SrSnGe (P3m1, no. 156) by DFT (PBEsol) -> formation energy -0.5 eV/atom
CaPdH (P4/mmm, no. 123) by r2SCAN meta-GGA -> formation energy -0.6 eV/atom
Li2SiP2 (I-42d, no. 122) by r2SCAN+rVV10 -> formation energy -0.6 eV/atom
PbV2O6 (P-3) by r2SCAN+rVV10 -> formation energy -2.3 eV/atom; vs experimental value: PbV2O6 (Pnma): formation enthalpy = -1842 kJ/mol, or -2.121 eV/atom (room-temperature solution calorimetry)
CaSn2BrCl5 (Amm2, no. 38) by r2SCAN+rVV10 -> formation energy -1.7 eV/atom
LiCaF3 (Pm-3m, no. 221) by PET-MAD-S 1.6 (machine-learned potential) -> formation energy -3.7 eV/atom
AlSbI6 (R-3, no. 148) by r2SCAN+rVV10 -> formation energy -0.4 eV/atom
Hg3RuS2F6 (P-3m1, no. 164) by r2SCAN+rVV10 -> formation energy -1.4 eV/atom
TaSb2 (I4/mcm, no. 140) by DFT-LDA -> formation energy -0.1 eV/atom
LiPt2Be (Fm-3m, no. 225) by r2SCAN meta-GGA -> formation energy -0.7 eV/atom
Cs2Zn3N2S (R-3m, no. 166) by r2SCAN meta-GGA -> formation energy -0.3 eV/atom
NaMg2NiH5 (I4/mcm, no. 140) by r2SCAN meta-GGA -> formation energy -0.2 eV/atom
GeBrCl (Pmn21) by optB88-vdW -> formation energy -0.8 eV/atom
YNi4In (F-43m, no. 216) by r2SCAN meta-GGA -> formation energy -0.4 eV/atom
Heusler Ni2MnAl by r2SCAN meta-GGA -> formation energy -0.5 eV/atom; vs experimental value: Ni2MnAl (alloy, Pm-3m): formation enthalpy = -128 kJ/mol (high-temperature direct reaction calorimetry)
SrNb2O6 (Amm2, no. 38) by r2SCAN meta-GGA -> formation energy -3.1 eV/atom
ScInN2 (P3m1) by revTPSS -> formation energy -0.8 eV/atom
NaBiSe2 (Fdd2, no. 43) by r2SCAN+rVV10 -> formation energy -0.8 eV/atom
NaTaKr2F6 (Fm-3m, no. 225) by r2SCAN+rVV10 -> formation energy -2.8 eV/atom
IrAgCu2 (P3m1) by DFT (PBEsol) -> formation energy 0.2 eV/atom
Ta3Sb (Pm-3n) by vdW-DF-cx (remark: doubtful: it includes the strain energy of another functional's geometry) -> formation energy -0.1 eV/atom
RhSeCl (P3m1, no. 156) by vdW-DF3-opt2 -> formation energy -0.6 eV/atom
CaLaP (R3m, no. 160) by r2SCAN+rVV10 -> formation energy -1.0 eV/atom
HfTiTa2Nb2C6 (P3m1, no. 156), m/n superlattice, m = 1, n = 1 by DFT (PBE) (remark: doubtful: it includes the strain energy of another functional's geometry) -> formation energy -0.8 eV/atom
Hg(IO3)2 (P21, no. 4) by r2SCAN+rVV10 -> formation energy -0.4 eV/atom
NaPd4P2 (P42/mnm, no. 136) by DFT (PBEsol) -> formation energy -0.5 eV/atom
MnZn2As2 (Pmm2, no. 25) by r2SCAN+rVV10 -> formation energy -0.2 eV/atom
ThTe (P-6m2, no. 187) by r2SCAN+rVV10 -> formation energy -1.2 eV/atom
TiWMoNi (F-43m) by DFT (PBEsol) -> formation energy -0.1 eV/atom
WMoCSi (Pmm2) by SevenNet-0 (machine-learned potential) (remark: doubtful: it relaxed to a cell whose proportions differ from the given one's by over 8%) -> formation energy -0.2 eV/atom
ZnInGaSe4 (I-4, no. 82) by r2SCANh -> formation energy -0.8 eV/atom
Ga3BO6 (Cm, no. 8) by r2SCAN meta-GGA -> formation energy -2.2 eV/atom